Simulation summary

ordered Hf1.5Ti0.5BiAs (space group P-3m1), ordering with P-3m1 symmetry, 0% of pairs unlike | r2SCAN | formation energy from the elements: -0.72 eV per atom
CuMnTe4O10 (space group P42/nbc) | r2SCAN+U | formation energy from the elements: -1.27 eV per atom
AlGe7 (space group P-43m) | r2SCAN | formation energy from the elements: 0.06 eV per atom
TlLiCu2Br4 (space group I222) | vdW-DF-C09 | formation energy from the elements: -0.92 eV per atom
Rb2TeBr4I2 (space group C2/m) | PET-OMAD-S+D3(BJ) (machine-learned potential) | formation energy from the elements: -1.26 eV per atom
Cu4InSb (space group F-43m) | r2SCAN | formation energy from the elements: 0.09 eV per atom
Zr6GeSb (space group Pm-3) | LDA | formation energy from the elements: -0.46 eV per atom
K2BaCeF8 (space group I-4m2) | r2SCAN | formation energy from the elements: -3.78 eV per atom
Si4CGe3 (space group Cm) | LDA (remark: doubtful: it includes the strain energy of another functional's geometry) | formation energy from the elements: 0.24 eV per atom
Ni3InSnS2 (space group R-3m) | r2SCAN | formation energy from the elements: -0.45 eV per atom
LaPdIn3 (space group I4mm) | MACE-MPA-0 (machine-learned potential) | formation energy from the elements: -0.56 eV per atom
W2MoN5 (space group Cm) | r2SCAN | formation energy from the elements: -0.50 eV per atom
1T-ZrS2 | r2SCAN+rVV10 | formation energy from the elements: -1.80 eV per atom; vs experiment: formation enthalpy -573 kJ/mol, or -1.98 eV/atom (powder, assessed value from the OECD NEA thermochemical review)
ordered ScAl0.5In0.5Te3 (space group Cm) | LDA (remark: doubtful: it includes the strain energy of another functional's geometry) | formation energy from the elements: -0.74 eV per atom
V2Os (space group P-3m1) | r2SCAN | formation energy from the elements: -0.36 eV per atom
FeCo2Rh (space group Pmm2) | BLYP (remark: not the ground state; doubtful: it includes the strain energy of another functional's geometry) | formation energy from the elements: 0.10 eV per atom
AgIn2BiS2 (space group I-4m2) | SCAN (remark: doubtful: it includes the strain energy of another functional's geometry) | formation energy from the elements: -0.29 eV per atom
C16H12BrClO2S (space group P-1) | r2SCAN+rVV10 | formation energy from the elements: -0.09 eV per atom
Cd4ZnBe3S8 (space group Pc) | r2SCAN+rVV10 | formation energy from the elements: -0.95 eV per atom
YMgRh4Sb2 (space group R-3m) | r2SCAN | formation energy from the elements: -0.68 eV per atom
Al3N2P (space group I-4m2) | PET-OMAD-S (machine-learned potential) | formation energy from the elements: -0.96 eV per atom
SbB2NAs2 (space group Imm2) | HSE06 (remark: doubtful: it includes the strain energy of another functional's geometry) | formation energy from the elements: 0.21 eV per atom
W2NbC2Si (space group Amm2) | r2SCAN+SOC (remark: doubtful: it includes the strain energy of another functional's geometry) | formation energy from the elements: -0.08 eV per atom
SrMgPd2Ga (space group I-4m2) | PBEsol | formation energy from the elements: -0.62 eV per atom